DFT (r2SCAN) run on orthorhombic SrAg5Al7 (Imm2, #44) finished: elastic constant (C11) = 157 GPa, elastic constant (C12) = 57.9 GPa, elastic constant (C13) = 49.6 GPa, elastic constant (C22) = 168 GPa, elastic constant (C23) = 39.5 GPa, elastic constant (C33) = 164 GPa
hybrid DFT (HSE06) run on hexagonal K2CeSi3O9 (P63/m, #176) finished: calculated least direct gap = 4.07 eV, calculated band gap with spin-orbit coupling = 4.00 eV
DFT (r2SCAN) run on tetragonal Zr2CN (P4/mmm, #123) finished: superconducting temperature at other mu star (0.10) = 4.2 K, superconducting temperature at other mu star (0.16) = 1.1 K
r2SCAN with HSE06 band edges run on TaB2–InAs(001) interface (remark: this method failed a lab check: a barrier's change between two contacts on one III–V crystal; this method failed a lab check: a barrier's change between two nitrides or other such compounds on Si or Ge) finished: electron barrier = -0.41 eV, hole barrier = 0.66 eV
DFT (r2SCAN) run on Mg2Ir5AlP2 (P4/mbm) finished: unscreened plasma energy of free electrons = 5.10 eV, least unscreened plasma energy over polarisations = 2.92 eV, lowest plasmon = 21.23 eV, sunlight absorbed by an opaque piece = 42 %, width of hyperbolic range = 0.00 eV
the study of doping limits (r2SCAN+rVV10, against HSE06's band edges) run on cubic Cu4ZrTe4 (P-43m, #215) finished: p-type doping limit above the valence-band top = 0.16 eV, n-type doping limit below the conduction-band bottom = 1.516 eV
DFT (r2SCAN) run on tetragonal Ce2SnH2 (I4/mmm, #139) finished: formation energy = -0.8 eV per atom
r2SCAN+rVV10 run on tetragonal Tl2CdSnSe4 (I-42m, #121) finished: electron effective mass = 0.51 electron masses
r2SCAN+U run on VP3O9 (P212121) finished: formation energy = -2.5 eV per atom
r2SCAN+rVV10 run on Cr2Te2S (Pbcn) finished: shear modulus = 47 GPa, Young's modulus = 117 GPa
HISS run on monoclinic LiC2O2 (C2/m, #12), +2% biaxial strain in the (010) plane finished: lowest optical phonon at the zone centre (negative if imaginary) = 87.67 cm⁻¹
DFT (r2SCAN) run on TiCoNiRh (Pmmm) finished: plasma frequency = 4.31 eV, rms Fermi velocity = 4.22 ×10⁵ m/s, resistivity times mean free path = 12.0 ×10⁻¹⁶ Ω m², lowest plasma frequency = 4.02 eV, highest plasma frequency = 4.50 eV, resistivity times mean free path along best axis = 11.3 ×10⁻¹⁶ Ω m²
DFT (LDA) run on Tl2SnZn2Te4 (C2/m) finished: formation energy = -0.2 eV per atom
DFT (r2SCAN) run on rhombohedral Pd2Cu2Sb (R-3m, #166) finished: mean Bader charge (Pd) = -0.39 e, mean Bader charge (Cu) = 0.14 e, mean Bader charge (Sb) = 0.49 e
HSE06+D3(BJ) run on monoclinic C8H7SbTe2 (P21, #4), -1.5% biaxial strain in the (001) plane, other dimensions held finished: calculated smallest direct gap = 1.103 eV
r2SCAN+U run on LiPdCrO4 (Imma) finished: energy above hull = 0.0 meV/atom, density = 5.17 g/cm³
DFT (r2SCAN) run on tetragonal Ca2PtZn7 (P-4m2, #115) finished: elastic constant (C11) = 79.3 GPa, elastic constant (C12) = 61.7 GPa, elastic constant (C13) = 63.2 GPa, elastic constant (C33) = 112 GPa, elastic constant (C44) = 27.6 GPa, elastic constant (C66) = 28.3 GPa
r2SCAN+rVV10 run on (0001)-oriented rhombohedral Ge6AsTe6Br3 surface (R3m, #160) (remark: may be polar) finished: surface energy = 0.2 J/m²
r2SCAN on a learned potential's paths run on monoclinic Ba2CrNbS6 (C2/m, #12), Ba hopping between interstitial positions, ion charge: 2, path: the easiest finished: migration barrier = 1.26 eV
DFT (r2SCAN) run on tetragonal ErTiSi (P4/nmm, #129) (remark: metallic, and in good metals electrons carry most of the heat) finished: bulk over shear modulus = 1.59, longitudinal sound speed = 5.20 km/s, transverse sound speed = 3.04 km/s, mean sound speed = 3.37 km/s, Debye temperature = 369 K, minimum lattice thermal conductivity = 0.85 W/(m K)
hybrid DFT (HSE06) run on cubic Ba4CrSn3O12 (Im-3m, #229) finished: sizes of the largest moments within atomic spheres (Cr) = 1.76 μB
an optimally tuned hybrid with spin-orbit coupling run on rock-salt CaTe (Fm-3m), on the r2SCAN+rVV10 structure finished: calculated band gap = 2.6 eV; vs experiment: optical gap = 4.1 eV
r2SCAN+U run on tetragonal Rb2KNi2F7 (I4/mmm, #139) finished: distance to the next valence band of its spin = 0.00 eV
DFT (LDA) run on orthorhombic Ca4ZnTe4S (Immm, #71) finished: electron effective mass = 0.96 electron masses
hybrid DFT (HSE06) run on trigonal CaVSeO6 (P-31c, #163) finished: calculated band gap = 2.8 eV
r2SCAN+rVV10 run on rhombohedral K3Y3US8 (R-3m, #166) finished: nearest neighbours (U–S) = 2.72 Å, nearest neighbours (Y–S) = 2.75 Å, nearest neighbours (K–S) = 3.18 Å
DFT (r2SCAN) run on hexagonal ScAgGa (P-6m2, #187) finished: site moments (Sc) = 0.17 μB
DFT (r2SCAN) run on monoclinic Bi4O5F2 (P21, #4) finished: mean Bader basin volume (Bi) = 21.0 Å³, mean Bader basin volume (O) = 13.3 Å³, mean Bader basin volume (F) = 16.1 Å³
r2SCAN+rVV10 run on MgTiTe (I4/mmm) finished: formation energy = -0.3 eV per atom
DFT (r2SCAN) run on tetragonal Y11Al2Ge8 (I4/mmm, #139) finished: electrons per atom (filled shells, Ge 4p) = 3.1, band centre from the Fermi level (filled shells, Ge 4p) = -2.21 eV
r2SCAN+rVV10 run on monoclinic KTl2RuBr8 (P2/m, #10) finished: plasma frequency = 1.46 eV, rms Fermi velocity = 2.02 ×10⁵ m/s, resistivity times mean free path = 49.3 ×10⁻¹⁶ Ω m², lowest plasma frequency = 1.22 eV, highest plasma frequency = 1.86 eV, resistivity times mean free path along best axis = 32.6 ×10⁻¹⁶ Ω m²
r2SCAN+rVV10 run on monoclinic Ba3P14 (P21/c, #14) finished: shear modulus = 15 GPa, Young's modulus = 38 GPa